Calculated properties

At the GW (G₀W₀@r2SCAN) level, Sn3Se2Te in P2_1/m (using the Pb3Se2Te cell parameters) shows a calculated bandgap of 0.53 eV.

According to r2SCAN meta-GGA, LuMg2 in Fd-3m has a calculated bandgap of 0.00 eV.

According to DD-RSH-CAM+SOC, Cd4HgTe5 in R3m has a calculated bandgap of 0.90 eV. Experimentally, Cd4HgTe5 (alloy, F-43m) has a band gap of 1.05 eV (300 K, optical transmission).

According to r2SCAN+rVV10, Zr2TiC3 in I4/mmm has a calculated bandgap of 0.00 eV.

According to HSE06 hybrid DFT, Zn2TeS in I-42d has a calculated bandgap of 2.50 eV. When ZnS0.5Te0.5 (alloy) is measured, the band gap is 2.36 eV.

At the HSE06 hybrid DFT level, Li2PtCl4 in P4/mmm shows a calculated bandgap of 2.37 eV.

At the BEEF-vdW level, Nb2Ge in I4/mcm shows a calculated bandgap of 0.00 eV. Experimentally, Nb2Ge (phase not stated) has a band gap of 0 eV (a metal, no gap).

At the r2SCAN+U level, MgNiTi3O8 in R-3m shows a calculated bandgap of 3.06 eV.

According to GW (G₀W₀@r2SCAN), Rb2MnF6 in Fm-3m has a calculated bandgap of 7.22 eV.

According to HSE06 hybrid DFT, BeSi3B21As3 in P1 has a calculated bandgap of 2.27 eV.

At the HSE06 hybrid DFT level, a statistically disordered mixed crystal of CuAlxGa1−xSe2 (x = 0.25) in I-42d shows a calculated bandgap of 1.54 eV.

According to r2SCAN meta-GGA, Ta3Zn4 in I4/mmm has a calculated bandgap of 0.00 eV.